formula, space group, functional, remark, result, expt.
TlAcMn2O6, Imm2, DFT-HSE06, -, largest magnitude of the magnetisation integrated over one Mn-centred atomic sphere 3.41 Bohr magnetons, -
NaLi3MnH6, R-3m, DFT-HSE06, -, largest magnitude of the magnetisation integrated over one Mn-centred atomic sphere 0.76 Bohr magnetons, -
KV(HPO3)2, Cmc2_1, DFT-HSE06, -, largest magnitude of the magnetisation integrated over one V-centred atomic sphere 1.56 Bohr magnetons, -
CuMg2F6, P4_2/mnm, DFT-HSE06, -, largest magnitude of the magnetisation integrated over one Cu-centred atomic sphere 0.85 Bohr magnetons, -
AgVP2O7, P2_1/c, DFT-HSE06, -, largest magnitude of the magnetisation integrated over one V-centred atomic sphere 1.55 Bohr magnetons, -
orthorhombic Nd2NiO4, Cmce, DFT-HSE06, 4f moments left out, largest magnitude of the magnetisation integrated over one Ni-centred atomic sphere 1.63 Bohr magnetons, "Nd2NiO4 (P42/ncm): ordered moment 1.59 μB (for Ni, at 1.5 K)"
TlUO3, Pm-3m, DFT-HSE06, -, largest magnitude of the magnetisation integrated over one U-centred atomic sphere 0.91 Bohr magnetons, -
SrCoWO6, C2, DFT-HSE06, -, largest magnitude of the magnetisation integrated over one Co-centred atomic sphere 0.98 Bohr magnetons, -
Na2FeO3, P-1, DFT-HSE06, -, largest magnitude of the magnetisation integrated over one Fe-centred atomic sphere 3.28 Bohr magnetons, -
KIn2WF8, C2/m, DFT-HSE06, -, largest magnitude of the magnetisation integrated over one W-centred atomic sphere 0.91 Bohr magnetons, -
VWO4, P-1, DFT-HSE06, -, largest magnitude of the magnetisation integrated over one V-centred atomic sphere 1.54 Bohr magnetons; largest magnitude of the magnetisation integrated over one W-centred atomic sphere 0.39 Bohr magnetons, -
Sr2CuFeO6, P4/mmm, DFT-HSE06, -, largest magnitude of the magnetisation integrated over one Fe-centred atomic sphere 3.40 Bohr magnetons; largest magnitude of the magnetisation integrated over one Cu-centred atomic sphere 0.19 Bohr magnetons; largest magnitude of the magnetisation integrated over one O-centred atomic sphere 0.11 Bohr magnetons, -